First-principles data

Compound, Symmetry, System, lab value, Functional, Remark, Volume per atom [Å^3/atom]
Mg₁₄ZnGa, "Amm2, No. 38", -, -, r2SCAN, -, 21.4
body-centered cubic Ge, "Im-3m, No. 229", -, "Ge (Fd-3m): volume 22.64 Å³/atom (298 K, diffraction)", PBEsol, -, 18.4
Ag₂C₃S₃, "P-1, No. 2", -, -, r2SCAN, -, 17.5
NaSrLaF₆, "P3, No. 143", -, -, r2SCAN, -, 14.1
Ra₂H₂Te, "I4/mmm, No. 139", -, -, r²SCAN+rVV10, -, 28.9
BaNd₂Ti₃O₁₀, "P2₁/m, No. 11", -, volume 12.99 Å³/atom (diffraction), r²SCAN0, it relaxed far from the starting structure, 12.9
GeSeSO₈, "Cm, No. 8", -, -, HSE06+D3, doubtful: it relaxed to a cell whose proportions differ from the given one's by over 8%, 13.9
Hf₄ZrTiS₂Se₁₀, "P1, No. 1", -, -, MACE-MPA-0+D3(BJ) (machine-learned potential), -, 23.0
K2NpSnBr8, P2/m, -, -, r²SCAN+U, -, 38.8
Zr4AsSe5, C2/m, -, -, PBEsol, -, 22.8
PdAu₁₂In₆, "R-3, No. 148", -, -, r2SCAN, -, 19.3
LaYPt₂, "Amm2, No. 38", +1.6% biaxial strain in the (001) plane, -, MS-B86bl, -, 23.9
Y₄Th₂Zr₃O₁₄Br₂F₂, "P-3m1, No. 164", -, -, r²SCAN+rVV10, -, 14.5
Ba2PdPt3, R-3m, -, -, r2SCAN, -, 21.3
PtCu4Si, C2/m, -, -, r2SCAN, -, 12.3
PtAg5, P-62m, -, -, r2SCAN, -, 16.9
Cu4CdHgI8, Amm2, -, -, PET-OMat-S (machine-learned potential), -, 34.4
Mn₃Ir₄, "I4/mmm, No. 139", -, -, MACE-MPA-0 (machine-learned potential), -, 13.2
Ti₂AgPtGa₂, "P-6m2, No. 187", -, -, PBEsol, -, 15.4
AuCu3-type UPb3, Pm-3m, -, volume 27.49 Å³/atom (diffraction), r2SCAN, -, 28.7
CaPb₂UO₆, "P2₁/c, No. 14", -, -, r2SCAN, -, 15.7
Sr3NiO5, P-1, -, -, r²SCAN+U, -, 14.2
FeAuSn₂, "P-3m1, No. 164", -, -, r2SCAN, -, 20.7
Ta₄ZnSiC₂, "P-6m2, No. 187", -, -, r2SCAN, -, 14.0